Calculated properties

Q: What does r2SCAN+U give for Li6CoF8 (space group Fm-3m)?
A: The ΔE_hull is 49 meV per atom and the D_calc is 3.08 g/cm3.

Q: What does r2SCAN with HSE06 band edges give for a fluorine-on-oxygen substitution (F_O) in BaZr(BO3)2 (space group No. 148)?
A: The ZPL (h⁺ capture at q = -1) is 4.29 eV, the relaxation energy E_rel (hole capture, initial charge -1) is 1.76 eV, the mean energy of the phonons coupled to hole capture by a centre of charge -1 is 83 meV, the classical activation energy for non-radiative capture of a hole by the defect with charge -1 is 0.91 eV, the emission maximum assuming radiative hole capture by a center of charge -1 is 2.53 eV and the spectral width of the emission at room temperature (h⁺ capture, initial q = -1) is 0.94 eV.

Q: What does r2SCAN with HSE06 band edges give for an aluminum-on-beryllium antisite defect (Al_Be) in La3BeAlS7 (space group No. 173) (growth conditions giving the lowest defect formation energy)?
A: The E_form (EF at midgap) is -0.97 eV.

Q: What does GW (G₀W₀@HSE06) give for ordered In0.75Ga0.25P0.5As0.5 (space group No. 38)?
A: The calculated bandgap energy is 1.0 eV.

Q: What does DFT-r2SCAN give for Au5Zn3 (space group No. 123) (+1% (001) biaxial strain)?
A: The density of states within about 0.2 eV of the Fermi energy is 0.224 states/eV per atom, the strain energy Es is 0.749 meV per atom and the average in-plane stress (tensile positive) is 0.928 GPa.

Q: What does WC give for ZrTaNb (space group P3m1)?
A: The optical reflectance for 589 nm light is 54.48 %, the optical constant n at 589 nm is 2.429, the Im(ñ) at 589 nm is 3.096, the optical constant n at 193 nm is 0.816 and the Im(ñ) at 193 nm is 2.565.

Q: What does DFT-r2SCAN give for LaMnNi4 (space group Cmmm)?
A: The interband ε2 at 0.5 eV is 43, the interband ε2 at 0.75 eV is 44, the interband ε2 at 1 eV is 46, the interband ε2 at 1.25 eV is 35, the interband ε2 at 1.5 eV is 30 and the interband ε2 at 2 eV is 20.

Task: estimate the r2SCAN+rVV10 result for Li2AcPuSe4 (space group No. 10).
Answer: minimum lithium–selenium bond distance d_min 2.85 angstrom, minimum plutonium–selenium bond distance d_min 2.94 angstrom and minimum actinium–selenium bond distance d_min 3.06 angstrom

Task: estimate the PET-OMAD-S (machine-learned potential) result for SrY2Te4 (space group P2/m).
Answer: mean atomic volume 35 Å3/atom

Q: What does PET-MAD-S 1.6 (machine-learned potential) give for V4LiCuC2 (space group No. 187) (remark: without LO-TO splitting)?
A: The maximum zone-center phonon frequency (no LO-TO splitting) is 724 cm^-1.

Task: estimate the DFT-r2SCAN result for MgRh4Ga3 (space group No. 47).
Answer: minimum rhodium–gallium bond distance d_min 2.53 angstrom and minimum magnesium–rhodium bond distance d_min 2.61 angstrom

Q: What does r2SCAN+rVV10 shifted to the HSE06 gap give for C2H4N2O2 (space group No. 14)?
A: The refractive index n for 589 nm light polarised at 25° to the c axis is 1.50, the b-axis refractive index at 589 nm is 1.98 and the refractive index at 589 nm in a direction 31° from the a axis is 2.31.

Experiment gives Zr3Sn (Pm-3n) a volume of 22.31 Å³/atom (diffraction).
Task: estimate the DFT-r2SCAN result for Zr3Sn (space group No. 221).
Answer: mean atomic volume 22 Å3/atom

Q: What does r2SCAN+rVV10 give for Ba3P3O10Cl (space group Pca21)?
A: The cohesion energy is 5.77 eV atom⁻¹.

Q: What does DFT-r2SCAN give for Ta2V4Ge3C3 (space group No. 15)?
A: The DOS at EF with SOC is 0.49 per eV per atom.

Q: What does r2SCAN+rVV10 give for C14H17ClN2 (space group No. 2)?
A: The ΔE_hull is 177 meV per atom, the cohesion energy is 4.75 eV atom⁻¹ and the D_calc is 1.36 g/cm3.

Q: What does DFT-r2SCAN give for NbNi2 (space group No. 227)?
A: The wavenumber of the lowest-lying optical phonon at the Brillouin zone centre (negative if imaginary) is 90.60 cm^-1.

Q: What does r2SCAN+rVV10 give for ordered TlSr0.5Ca0.5Cl3 (space group No. 146)?
A: The calculated lowest direct bandgap is 4.84 eV and the bandgap calculated with spin–orbit coupling (SOC) is 4.43 eV.

Task: estimate the DFT-r2SCAN result for Ir6CuGa5 (space group No. 65).
Answer: Ir 5d PDOS at EF (states/eV/Ir atom) 0.26, Cu 3d PDOS at EF (states/eV/Cu atom) 0.22, Ga 4s PDOS at EF (states/eV/Ga atom) 0.008 and Ga 4p PDOS at EF (states/eV/Ga atom) 0.073

Q: What does r2SCAN+rVV10 give for Y5BTe4 (space group No. 79)?
A: The resistivity × MFP, worst axis is 28.9 ×10⁻¹⁶ Ω m².

Task: estimate the r2SCAN+rVV10 result for ordered Na0.5Li0.5GeCl3 (space group No. 146).
Answer: density of states effective mass for electrons 5.2 m_0, 300 K effective density of conduction-band states NC 3e+20 cm⁻³, E_CB2 − E_CB1 0.00 eV, effective mass of holes 1.6 m_0, hole density-of-states effective mass 1.5 m_0 and effective density of states in the valence band at room temperature 4.5e+19 cm⁻³

In the lab, PtTe2 (layered 1T, P-3m1) shows a band gap of 0.5 eV (monolayer, scanning tunneling spectroscopy).
Q: What does DFT-HSE06 give for PtTe2 (space group Cmcm)?
A: The bandgap calculated with spin–orbit coupling (SOC) is 0.00 eV.

Q: What does RPA@r2SCAN give for Nb6IrPt (space group No. 200)?
A: The ΔEf is -0.4 eV atom⁻¹.

Q: What does PBEsol, from the Fermi surface give for YNi2CuBe2 (space group Cmmm)?
A: The average Drude plasma frequency is 5.25 eV.

Task: estimate the HSE06 + spin-orbit coupling result for p-type conduction in Rb2Si2O5 (space group No. 15) (remark: The holes are so heavy that they may hop rather than move in bands, which the calculation assumes).
Answer: thermoelectric power at 600 K and a carrier density of 1e+18 cm⁻³ 762 μV/K, thermoelectric power at 600 K and a carrier density of 1e+19 cm⁻³ 563 μV/K, thermoelectric power at 600 K and a carrier density of 1e+20 cm⁻³ 365 μV/K and thermoelectric power at 600 K and a carrier density of 1e+21 cm⁻³ 165 μV/K

Task: estimate the DFT-r2SCAN result for Ni2Ir (space group No. 63).
Answer: minimum nickel–iridium bond distance d_min 2.53 angstrom and minimum Ni–Ni interatomic distance 2.54 angstrom

Q: What does DFT-r2SCAN give for Pb5C4Ge (space group I-4m2) (-0.5% biaxial strain in the (001) plane)?
A: The density of states within about 0.2 eV of the Fermi energy is 0.129 states/eV per atom, the strain energy Es is 0.397 meV per atom and the average in-plane stress (tensile positive) is -0.584 GPa.

Q: What does r2SCAN+rVV10 give for the 2D heterostructure Mg(OH)2/ZrNI?
A: The Eb is 12.9 meV/Å^2, the interlayer spacing is 2.81 angstrom and the interface dipole energy is -0.0432 eV.

Task: estimate the DFT-r2SCAN result for Sc2Ru5GeSi2 (space group No. 127).
Answer: Ge quadrupolar coupling constant CQ (absolute value) 36.9 MHz, highest pure quadrupole resonance frequency of germanium 6.16 MHz, EFG tensor eigenvalue Vzz for Si -0.53 ×10²¹ V/m² and (Vxx − Vyy)/Vzz at the Si site 0.62

Task: estimate the r2SCAN+U result for Ba3GdFe2O9 (space group No. 156).
Answer: saturation magnetization 0.44 T

Task: estimate the r2SCAN+rVV10 result for a statistically disordered mixed crystal of (Bi0.25Tb0.75)2S3 (space group No. 62).
Answer: mean atomic volume 22 Å3/atom

Q: What does PET-OMat-S (machine-learned potential) give for In2B3N5 (space group No. 119) (pressure: 2 GPa)?
A: The wavenumber of the lowest-lying optical phonon at the Brillouin zone centre (negative if imaginary) is 38.70 cm^-1.